First-principles data

monoclinic Cu2Se (dicopper selenide) (space group C2/m, No. 12)
functional: r2SCAN+rVV10
formation energy relative to the convex hull: 52 meV atom⁻¹
E_coh: 3.76 eV per atom
DOS at the Fermi level: 0.14 per eV per atom
bare electronic specific heat coefficient γ: 0.99 mJ/(mol K²)
mass per unit volume: 7.01 g/cm3
expt.: Cu2Se (phase not stated): cohesive energy = 3.34 eV per atom (heats of formation); Cu2Se (α, Fm-3m): density = 7.1 g/cm³

monoclinic La5O2NS4 (space group C2/m, No. 12)
functional: DFT (r2SCAN)
vibrational entropy S_vib at T = 50 K: 32 J/(mol K)
vibrational entropy S_vib at T = 100 K: 110 J/(mol K)
vibrational entropy S_vib at T = 200 K: 252 J/(mol K)
vibrational entropy S_vib at T = 298 K: 355 J/(mol K)
vibrational entropy S_vib at T = 600 K: 553 J/(mol K)
vibrational entropy S_vib at T = 1000 K: 703 J/(mol K)

Ni2BiSbP2 (space group P21)
functional: PBEsol+DMFT
Sommerfeld parameter γ: 5.142 mJ/(mol K²)

rhombohedral In4Pt2Mg (space group R-3m, No. 166)
functional: DFT (r2SCAN)
formation energy relative to the convex hull: 61 meV atom⁻¹
E_coh: 3.76 eV per atom
DOS at the Fermi level: 0.39 per eV per atom
bare electronic specific heat coefficient γ: 6.51 mJ/(mol K²)
mass per unit volume: 9.07 g/cm3
E_form (SOC): -0.503 eV per atom

monoclinic Bi4PtPd3 (space group Cm, No. 8)
functional: DFT (r2SCAN)
formation energy relative to the convex hull: 61 meV atom⁻¹
E_coh: 3.62 eV per atom
DOS at the Fermi level: 0.42 per eV per atom
bare electronic specific heat coefficient γ: 7.92 mJ/(mol K²)
mass per unit volume: 13.03 g/cm3
E_form (SOC): -0.149 eV per atom

monoclinic Zn11NiY (space group C2/m, No. 12)
functional: DFT (r2SCAN)
formation energy relative to the convex hull: 21 meV atom⁻¹
E_coh: 2.17 eV per atom
DOS at the Fermi level: 0.37 per eV per atom
bare electronic specific heat coefficient γ: 11.3 mJ/(mol K²)
mass per unit volume: 7.52 g/cm3

SrNp2F11 (space group Ibam)
functional: DFT (r2SCAN)
formation energy relative to the convex hull: 25 meV atom⁻¹
E_coh: 5.32 eV per atom
DOS at the Fermi level: 0.77 per eV per atom
bare electronic specific heat coefficient γ: 25.3 mJ/(mol K²)
mass per unit volume: 5.08 g/cm3
E_form (SOC): -3.893 eV per atom

orthorhombic WVAsP (space group Pmn2_1, No. 31)
functional: DFT (r2SCAN)
formation energy relative to the convex hull: 61 meV atom⁻¹
E_coh: 5.21 eV per atom
DOS at the Fermi level: 0.43 per eV per atom
bare electronic specific heat coefficient γ: 4.08 mJ/(mol K²)
mass per unit volume: 9.43 g/cm3
E_form (SOC): -0.469 eV per atom

trigonal Co7Cu5 (space group P3m1, No. 156)
functional: PBEsol+DMFT
Sommerfeld parameter γ: 128.0 mJ/(mol K²)

tetragonal SnNb2Ta (space group P4/mmm, No. 123)
functional: DFT (r2SCAN)
formation energy relative to the convex hull: 58 meV atom⁻¹
E_coh: 6.15 eV per atom
DOS at the Fermi level: 0.69 per eV per atom
bare electronic specific heat coefficient γ: 6.52 mJ/(mol K²)
mass per unit volume: 10.73 g/cm3
E_form (SOC): -0.128 eV per atom

cubic ZnCuNiSc (space group F-43m, No. 216)
functional: DFT (r2SCAN)
formation energy relative to the convex hull: 66 meV atom⁻¹
E_coh: 3.83 eV per atom
DOS at the Fermi level: 0.54 per eV per atom
bare electronic specific heat coefficient γ: 5.04 mJ/(mol K²)
mass per unit volume: 6.95 g/cm3

rutile-type ruthenia (RuO2)
functional: PBEsol+DMFT
Sommerfeld parameter γ: 13.824 mJ/(mol K²)
expt.: Sommerfeld coefficient = 5.13 mJ/(mol K²) (from 1.1 to 10 K, from the heat capacity, on a single crystal)

Zr2TiRh4As4 (space group Pm)
functional: DFT (r2SCAN)
formation energy relative to the convex hull: 95 meV atom⁻¹
E_coh: 5.40 eV per atom
DOS at the Fermi level: 0.73 per eV per atom
bare electronic specific heat coefficient γ: 18.9 mJ/(mol K²)
mass per unit volume: 8.38 g/cm3

L12 LuAl3 (space group Pm-3m)
functional: DFT (r2SCAN)
formation energy relative to the convex hull: 0.0 meV atom⁻¹
E_coh: 4.23 eV per atom
DOS at the Fermi level: 0.28 per eV per atom
bare electronic specific heat coefficient γ: 2.60 mJ/(mol K²)
mass per unit volume: 5.91 g/cm3
expt.: Sommerfeld coefficient = 4 mJ/(mol K²)

Mg2Ru5SiB2 (space group P4/mbm)
functional: DFT (r2SCAN)
formation energy relative to the convex hull: 32 meV atom⁻¹
E_coh: 5.55 eV per atom
DOS at the Fermi level: 0.67 per eV per atom
bare electronic specific heat coefficient γ: 15.8 mJ/(mol K²)
mass per unit volume: 8.06 g/cm3

Na2Ho2B2TeO10 (space group P21/c)
functional: DFT (r2SCAN)
vibrational entropy S_vib at T = 50 K: 20 J/(mol K)
vibrational entropy S_vib at T = 100 K: 80 J/(mol K)
vibrational entropy S_vib at T = 200 K: 206 J/(mol K)
vibrational entropy S_vib at T = 298 K: 313 J/(mol K)
vibrational entropy S_vib at T = 600 K: 551 J/(mol K)
vibrational entropy S_vib at T = 1000 K: 750 J/(mol K)

tetragonal SnIn2Pd5 (space group I4/mmm, No. 139)
functional: DFT (r2SCAN)
formation energy relative to the convex hull: 68 meV atom⁻¹
E_coh: 4.07 eV per atom
DOS at the Fermi level: 0.38 per eV per atom
bare electronic specific heat coefficient γ: 7.20 mJ/(mol K²)
mass per unit volume: 10.87 g/cm3
E_form (SOC): -0.492 eV per atom

tetragonal InAu2Pd5 (space group I4/mmm, No. 139)
functional: DFT (r2SCAN)
formation energy relative to the convex hull: 2 meV atom⁻¹
E_coh: 4.02 eV per atom
DOS at the Fermi level: 0.51 per eV per atom
bare electronic specific heat coefficient γ: 9.68 mJ/(mol K²)
mass per unit volume: 13.47 g/cm3
E_form (SOC): -0.309 eV per atom

orthorhombic Ni5Zr3 (space group Cmcm, No. 63)
functional: DFT (r2SCAN)
formation energy relative to the convex hull: 33 meV atom⁻¹
E_coh: 5.46 eV per atom
DOS at the Fermi level: 0.68 per eV per atom
bare electronic specific heat coefficient γ: 12.80 mJ/(mol K²)
mass per unit volume: 7.98 g/cm3

hexagonal Os5Tb12C15 (space group P-62m, No. 189)
functional: DFT (r2SCAN)
formation energy relative to the convex hull: 0.0 meV atom⁻¹
DOS at the Fermi level: 0.52 per eV per atom
bare electronic specific heat coefficient γ: 39.7 mJ/(mol K²)
mass per unit volume: 9.95 g/cm3
net magnetisation without the 4f contribution: 1.36 μB per formula unit
E_form (SOC): -0.488 eV per atom

HfFe6Zn6 (space group Immm)
functional: DFT (r2SCAN)
formation energy relative to the convex hull: 96 meV atom⁻¹
E_coh: 3.32 eV per atom
DOS at the Fermi level: 0.53 per eV per atom
bare electronic specific heat coefficient γ: 16.2 mJ/(mol K²)
mass per unit volume: 8.54 g/cm3
E_form (SOC): 0.001 eV per atom

LaFeIn5 (space group P4/mmm)
functional: DFT (r2SCAN)
formation energy relative to the convex hull: 39 meV atom⁻¹
E_coh: 3.25 eV per atom
DOS at the Fermi level: 0.35 per eV per atom
bare electronic specific heat coefficient γ: 5.74 mJ/(mol K²)
mass per unit volume: 7.47 g/cm3

rhombohedral SnPdTe3 (space group R-3m, No. 166)
functional: r2SCAN+rVV10, harmonic, at constant volume
lattice specific heat at 298 K in the harmonic approximation (r2SCAN): 121.5 J/(mol K)

a-HfO2-Y2O3-ZrO2 (molar ratio 84.3:8.1:7.6)
functional: r2SCAN+rVV10
remark: a learned potential made the glass
vibrational entropy S_vib at 300 K: 2.47 k_B per atom
zero-point energy: 66.2 meV atom⁻¹